DFT results

- rock-salt scandium monoselenide, +1.5% uniaxial strain along [110]: PBEsol (remark: doubtful) room-temperature resistivity 53.0 uOhm cm
- tetragonal NiZr2 (I4/mcm), at 6 GPa: r2SCAN out-of-plane (c-axis) ρλ product 14.35 10⁻¹⁶ Ω m²
- tetragonal barium trisulfide (P-42_1m): PBEsol bulk modulus B0 41 GPa
- cubic Co2TiSc (Fm-3m), double counting: fixed, kelvin: 600: PBEsol+DMFT at 600 K with a fixed double counting relative DMFT spectral weight of the magnetic ions at the poorer gap edge (taken as 0 for no gap or a gap set by a wide band) 0.0 %
- α-rubidium azide (I4/mcm): r2SCAN+rVV10 static εr 4.9
- AlCrVSe4 (Pmc21): r2SCAN largest local moment 2.95 μ_B, spontaneous magnetization 0.00 T, ferromagnetic stabilization energy relative to the lowest competing magnetic order -52 meV per magnetic atom
- Ba4Nb4O11 (P4/mmm): r2SCAN largest local moment 0.61 μ_B, spontaneous magnetization 0.10 T, unsigned degree of spin polarisation at EF 8 %, ferromagnetic stabilization energy relative to the lowest competing magnetic order 12 meV per magnetic atom
- Mn5H2F8 (Pbcn): r2SCAN+U magnetic moment per atom 0.00 μB/atom
- hexagonal bismuth tellurochloride (P6_3mc): r2SCAN+rVV10 calculated energy band gap 1.48 eV; vs experiment: band gap = 0.77 eV (an absorption edge that doping may raise slightly, at 5 K, by infrared transmission, on thin flakes)
- monoclinic SnBiBr2 (P2_1/m): r2SCAN+rVV10 cell volume per atom 33.7 Å³/atom
- orthorhombic NbCaO3: r2SCAN occupied O p-band center -6.20 eV
- orthorhombic VYB4 (Pbam): r2SCAN density 5.07 g/cm3, ΔE vs. competing phases -18 meV per atom, cohesive energy (E_coh) 6.36 eV/atom, N(EF) 0.18 per eV per atom
- elpasolite InKRb2F6: r2SCAN density 3.84 g/cm3, ΔE vs. competing phases 15 meV per atom, cohesive energy (E_coh) 3.98 eV/atom
- cubic AgTe3 (Im-3m): r2SCAN minimum principal-axis plasma energy ħω_p,min 6.69 eV, fraction of incident solar radiation absorbed by a flat surface 18 %, luminous transmittance in daylight (200 nm film) 0.0 %
- antiperovskite InNd3C: r2SCAN cell volume per atom 27.1 Å³/atom; vs experiment: volume = 26.01 Å³/atom (diffraction)
- rock-salt barium telluride: PBE Poisson's ratio (Hill) 0.258, longitudinal sound velocity vl (polycrystalline) 3.195 km/s, aggregate shear-wave velocity VS 1.825 km/s, θD^el 170.7 K